DFT results

With r2SCAN, we obtain for monoclinic GaAlInBP₄ (Pm, no. 6) a formation energy of -0.3 eV per atom.

Calculations on tetragonal TaRuRhGa (I-4m2, no. 119) with PBEsol yield a density of states within about 0.2 eV of the Fermi level of 0.282 states/eV per atom, a mean Fermi velocity of 6.347 10⁵ m/s, a shear modulus (Hill average) of 100.9 GPa, a Young's modulus (Hill average) of 267.2 GPa, an elastic constant C11 of 341.1 GPa and an elastic constant C12 of 205.8 GPa.

With r2SCAN+rVV10, we obtain for monolayer palladium disulfide contacted by Nb₂CS₂ a unrelaxed work of separation of 0.320 J/m², a spacing of 3.00 Å, a work function of the contact of 5.80 eV and a change of vacuum level on adding the sheet of -0.288 eV.

Calculations on the indium arsenide (110) [F-43m]/cadmium selenide (110) [F-43m] heterojunction with r2SCAN+rVV10 with dielectric-dependent hybrid r2SCAN band edges yield a valence offset (film less substrate) of 1.02 eV.

With r2SCAN, we obtain for Rb2GeB4O9 (P21) a volume of 14 Å³ per atom. In experiments on Rb2GeB4O9 (P21), the volume is 13.58 Å³/atom (293 K, diffraction).

With r2SCAN+rVV10, we obtain for triclinic C₃₂H₃₆N₂O₄S₂ (P-1, no. 2) an electrons per atom (filled shells, N 2p) of 3.5, a band centre from the valence band top (filled shells, N 2p) of -3.84 eV, an electrons per atom (filled shells, S 3p) of 3.8 and a band centre from the valence band top (filled shells, S 3p) of -3.85 eV.

Calculations on rutile ZnF2 (P42/mnm) with B3LYP yield an isotropic shear modulus of 37.8 GPa, an isotropic Young's modulus of 101 GPa, an isotropic Poisson's ratio of 0.338, an elastic constant C11 of 122 GPa, an elastic constant C12 of 86.9 GPa and an elastic constant C13 of 85.3 GPa. Experimentally, it has a shear modulus of 39.37 GPa (rutile, 296 K, Hill average from single-crystal elastic constants, ultrasonic pulse), a Poisson's ratio of 0.341 (rutile, 298 K, Hill average of single-crystal constants, ultrasonic pulse), a C11 of 125.5 GPa, a C12 of 91.8 GPa and a C13 of 83 GPa.

Calculations on rhombohedral Cr₂MoRu (R-3m, no. 166) with HSE06 yield a calculated band gap of 0.0 eV.

With HSE06, we obtain for tetragonal ordered MgS₀.₈Se₀.₂ (I4/mmm, no. 139) (remark: doubtful) an electron effective mass of 0.33 electron masses.

Calculations on monoclinic ZnSnP₄O₁₂ (C2/c, no. 15) with r2SCAN yield a shear modulus of 21.8 GPa, a Young's modulus of 56.6 GPa, a Poisson ratio of 0.30, a density of 3.52 g/cm³, a hydrostatic bulk modulus of 41.5 GPa and a universal anisotropy index of 2.8.

Calculations on monoclinic LiLa₂NpS₆ (P2₁/c, no. 14) with r2SCAN shifted to the HSE06 gap yield a calculated onset above band gap of 0.05 eV, an onset of direct absorption at 10 per μm of 2.59 eV, a direct absorption at 589 nm of 1.2 per μm and an efficiency of an ideal solar cell 0.5 μm thick by direct absorption of 21.6 %.

With DD-RSH-CAM, we obtain for a Si_{B} center in monoclinic Li₃BN₂ (lithium boron nitride) (P2₁/c, no. 14) a transition level above valence band (+1/-1) of 3.64 eV, a transition level below conduction band (+1/-1) of 2.28 eV, a transition level above valence band (-1/-2) of 5.45 eV, a transition level below conduction band (-1/-2) of 0.48 eV, a transition level above valence band (-2/-3) of 5.67 eV and a transition level below conduction band (-2/-3) of 0.25 eV.

Calculations on n-type conduction in cubic Sr₂HfZrO₆ (Fm-3m, no. 225) with r2SCAN + SOC yield a highest power factor over relaxation time (300 K) of 9.6 ×10¹⁰ W/(m K² s), a highest power factor over relaxation time (600 K) of 34 ×10¹⁰ W/(m K² s) and a highest power factor over relaxation time (900 K) of 67 ×10¹⁰ W/(m K² s).

With r2SCAN, we obtain for rhombohedral Y₃Pd₂Al₇ (R-3m, no. 166) a mean Bader basin volume (Y) of 16.7 Å³, a mean Bader basin volume (Pd) of 27.0 Å³ and a mean Bader basin volume (Al) of 17.4 Å³.

With r2SCAN, we obtain for tetragonal V₅FeSi₂ (P-4m2, no. 115) a log moment slope with log volume of 8.78 and a hydrostatic bulk modulus of 194 GPa.

Calculations on monoclinic CaLa₅Sb₆ (C2/m, no. 12) with r2SCAN+rVV10 yield a mean Bader charge (Ca) of 1.43 e, a mean Bader charge (La) of 1.59 e and a mean Bader charge (Sb) of -1.57 e.

Calculations on rhombohedral Bi₂Sb₂S₃ (R-3m, no. 166) (300 K) with r2SCAN+rVV10 yield a lattice thermal conductivity (a) of 3.3 W/(m K), a lattice thermal conductivity (b) of 3.3 W/(m K) and a lattice thermal conductivity (c) of 0.51 W/(m K).

Calculations on hexagonal diamond silicon (uniaxially strained by -0.5% along [0001]) with LDA yield a lowest optical phonon at the zone centre (negative if imaginary) of 92.59 cm⁻¹.

Calculations on triclinic Cd₄Te₆O₁₃Cl₆ (P-1, no. 2) with r2SCAN+rVV10 yield a magnetic moment of 0.0 μB per atom.

With r2SCAN, we obtain for tetragonal Ta₅RuRh₄ (P4/mmm, no. 123) a mean Bader charge (Ta) of 1.11 e, a mean Bader charge (Ru) of -1.13 e and a mean Bader charge (Rh) of -1.10 e.

Calculations on the zinc thioaluminate (111) [Fd-3m]/bismuth selenide (0001) [R-3m] heterojunction with r2SCAN+rVV10 with HSE06 band edges yield a valence offset (film less substrate) of 0.260 eV and a conduction offset (film less substrate) of 3.45 eV.

With HSE06, we obtain for melilite Sr₂CoSi₂O₇ a sizes of the largest moments within atomic spheres (Co) of 2.52 μB. When it is measured, the ordered moment is 2.94 μB (single crystal, for Co, 2.3 K, single-crystal neutron diffraction).

With r2SCAN+rVV10, we obtain for rhombohedral Ba₂As (R-3m, no. 166) a density of 3.84 g/cm³, an energy above competing phases of 60 meV/atom, a cohesive energy of 3.59 eV/atom and a states at Fermi level of 0.259 per eV per atom.

With HSE06, we obtain for orthorhombic TlAlTiO₄ (Imm2, no. 44) a calculated band gap of 4.5 eV.